Reported measurements

PrOI (PbFCl type, P4/nmm, 6 atoms per cell) was studied experimentally, and its unit cell volume equals 152.9 Å³.

LiMn2O4 (Fd-3m, Z = 8, diffraction) was studied experimentally, and its unit cell volume equals 560.3 Å³.

Sr3La2B4O12 (Pna21, 84 atoms per cell, diffraction) was studied experimentally, and its unit cell volume equals 1078 Å³.

As measured, Dy2O3 (cubic C-type (bixbyite), Ia-3, Z = 16) is found to have a unit cell volume of 1213 Å³.